## A15 trichromium silicide
DFT-PBE results
lattice parameter a: 4.513 Å
experiment: a = 4.56 Å (cubic)

## palmierite-type strontium orthovanadate, +2% biaxial strain parallel to (10-10)
DFT-HSE06 results
lattice parameter a: 5.592 Å
lattice parameter c: 20.46 Å
mass per unit volume: 4.347 g cm⁻³
average nearest-neighbor distance: 1.889 Å
smallest first-neighbour distance of oxygen: 1.688 Å
longest O bond length in the first coordination shell: 1.712 Å
experiment: unstrained Sr3V2O8 (R-3m): a = 5.62, c = 20.113 Å (powder, 295 K, X-ray diffraction)

## Co4RhNiAl6 (Imm2), -1% strain applied along the [001] axis
DFT-PBEsol results
lattice parameter a: 4.041 Å
b: 5.753 Å
lattice parameter c: 12.03 Å
mass per unit volume: 6.642 g cm⁻³
average nearest-neighbor distance: 2.442 Å
smallest first-neighbour distance of rhodium: 2.499 Å

## ZrTiMo2Si4 (Pm)
DFT-r2SCAN results
lattice parameter a: 4.952 Å
b: 4.009 Å
lattice parameter c: 6.091 Å
mass per unit volume: 6.094 g cm⁻³
average nearest-neighbor distance: 2.540 Å
conventional-cell β: 92.68 °

## Ag2Cu (P4/mmm)
DFT-r2SCAN results
lattice parameter a: 2.841 Å
lattice parameter c: 11.42 Å

## Ti5Mo4Fe (P4/mmm)
DFT-r2SCAN results
lattice parameter a: 3.090 Å
lattice parameter c: 15.90 Å
mass per unit volume: 7.430 g cm⁻³
average nearest-neighbor distance: 2.686 Å

## ZrFeRhGa (F-43m)
DFT-r2SCAN results
lattice parameter a: 6.153 Å
mass per unit volume: 9.114 g cm⁻³
average nearest-neighbor distance: 2.665 Å

## chalcopyrite copper aluminum diselenide, Bi dopant on an Al site, 1/8 substitution
DFT-r2SCAN results
lattice parameter a: 5.641 Å
lattice parameter c: 11.23 Å
⟨d_NN⟩ (dopant site, 4-fold coordination): 2.781 Å
relative variation of the volume per atom: 3.364 %

## FeAl2O4 (iron aluminate) (Fd-3m)
DFT-PBE results
lattice parameter a: 8.210 Å
experiment: a = 8.15 Å (hercynite, spinel, 298 K, X-ray diffraction)

## C23H6F10O2S2 (P-1), external pressure of 2 GPa
rVV10 results
lattice parameter a: 8.245 Å
b: 9.390 Å
lattice parameter c: 12.63 Å
mass per unit volume: 2.132 g cm⁻³
average nearest-neighbor distance: 1.322 Å
smallest first-neighbour distance of fluorine: 1.351 Å
experiment: C23H6F10O2S2 (P-1): a = 8.852, b = 9.699, c = 13.129 Å (293 K, X-ray diffraction, on the paper's own axes)

## ferroelectric lithium tantalate
DFT-r2SCAN results
lattice parameter a: 5.137 Å
lattice parameter c: 13.80 Å
mass per unit volume: 7.452 g cm⁻³
average nearest-neighbor distance: 1.936 Å
experiment: a = 5.154, c = 13.784 Å (298 K, melt Ta/Li ratio 1.000), density 7.45 g/cm³ (single crystal, trigonal 3m)

## Pd2ZrGa (Fm-3m)
DFT-r2SCAN results
lattice parameter a: 6.411 Å
experiment: a = 6.375 Å (polycrystal, powder XRD)

## 1T-zirconium ditelluride (P-3m1), -0.8% strain applied along the [1-100] axis
r²SCAN+D3(BJ) results
lattice parameter a: 3.961 Å
lattice parameter c: 6.718 Å
mass per unit volume: 6.273 g cm⁻³
average nearest-neighbor distance: 2.896 Å
smallest first-neighbour distance of zirconium: 2.896 Å
longest Zr bond length in the first coordination shell: 2.902 Å
experiment: unstrained ZrTe2 (P-3m1): density 6.38 g/cm³; unstrained ZrTe2 (octahedral, P-3m1): a = 3.95, c = 6.63 Å (metal-rich sample)

## C10H5F5Fe (P21/m), external pressure of 2 GPa
HSE06+D3 results
lattice parameter a: 6.508 Å
b: 9.777 Å
mass per unit volume: 2.252 g cm⁻³
average nearest-neighbor distance: 1.241 Å
smallest first-neighbour distance of hydrogen: 1.075 Å
longest H bond length in the first coordination shell: 1.076 Å
experiment: C10H5F5Fe (P21/m): a = 6.632, b = 10.479, c = 7.011 Å (single crystal, 100 K, single-crystal X-ray diffraction, on the paper's own axes)

## MgIr2Sn2 (P-3m1), +0.75% biaxial strain parallel to (11-20)
DFT-r2SCAN results
lattice parameter a: 4.487 Å
lattice parameter c: 5.474 Å
mass per unit volume: 11.33 g cm⁻³
average nearest-neighbor distance: 2.701 Å
smallest first-neighbour distance of tin: 2.690 Å
longest Sn bond length in the first coordination shell: 2.784 Å

## ordered In0.5Al0.5Ag3 (P4/mmm)
DFT-r2SCAN results
lattice parameter a: 5.881 Å
lattice parameter c: 4.052 Å
mass per unit volume: 9.348 g cm⁻³
average nearest-neighbor distance: 2.875 Å
average bond length from Al to its 12 closest atoms: 2.885 Å